Formula, Space group, Method, Remark, ΔHf [eV per atom], measured
Bi2 Pt3 Sb1, "Cmcm, orthorhombic", DFT (r2SCAN), -, -0.33, -
C₈H₁₂ClN₃O₃S, "P2₁, monoclinic", r2SCAN+rVV10, -, -0.35, -
SnGeSSe3, Pm, DFT (r2SCAN), doubtful: it includes the strain energy of another functional's geometry, -0.29, -
Cl6 Cs1 Pu1 Tl2, "P2₁/c, monoclinic", r2SCAN+U, -, -1.92, -
Pt4S2Se3Te3, Pm, rVV10, -, -0.35, -
MgLaRu2Ge2, P4mm, DFT-PBEsol, -, -0.54, -
Mg1 Mo1 N4 W1, "P2/m, monoclinic", DFT (r2SCAN), -, -0.78, -
bismuthinite (Bi2S3), Pnma, r2SCAN-L, -, -0.46, "formation enthalpy -143.1 kJ/mol (298 K, tabulated standard enthalpy of formation)"
Sr3Ge2Si2, Immm, DFT (r2SCAN), -, -0.56, -
Ba2 Ca1 O8 V2, "R-3m, rhombohedral", AM05, doubtful: it includes the strain energy of another functional's geometry, -2.80, -
Cr1 H2 Mg1 O10 P2 V1, "P-1, triclinic", r2SCAN+U, -, -2.41, -
As4 Cd2 Si1 Sn1, "I-4, tetragonal", DFT-PBEsol, doubtful: two programs disagree under PBEsol, -0.09, -